Calculated properties

[r²SCAN+rVV10] calcium chromate (CaCrO4) (I4_1/amd), (100) surface plane: surface semi-local DFT ionization potential (IP) = 7.88 eV, surface electron affinity (semilocal DFT) = 5.31 eV
[DFT (LDA)] HfTaCN (P4/mmm): N(E) within ~0.2 eV of EF = 0.314 states/eV per atom, average vF = 9.040 10⁵ m/s
[DFT-PBE] tausonite (strontium titanate): total magnetic moment per atom = 0.00 μ_B/atom
[DFT (r2SCAN)] Al(CN2)F (Pmmm): volume = 11.0 Å³/atom
[DFT-PBEsol] Li4HI3 (Pm-3m): volume = 23.2 Å³/atom
[DFT (r2SCAN)] YBi (P63/mmc): crystallographic density Dx = 7.70 g/cm³, E_compound − E_competing phases = 28 meV per atom, electronic DOS g(EF) = 0.11 per eV per atom
[WC] zinc-blende GaAs (F-43m), -1.5% uniaxial strain along [110]: volume = 23.0 Å³/atom [measured: unstrained GaAs (F-43m): volume = 22.59 Å³/atom (diffraction)]
[DFT (r2SCAN)] LaRh3GaGe (P-6m2): crystallographic density Dx = 9.35 g/cm³, E_compound − E_competing phases = -5 meV per atom, cohesive energy (E_coh) = 5.39 eV per atom, electronic DOS g(EF) = 0.30 per eV per atom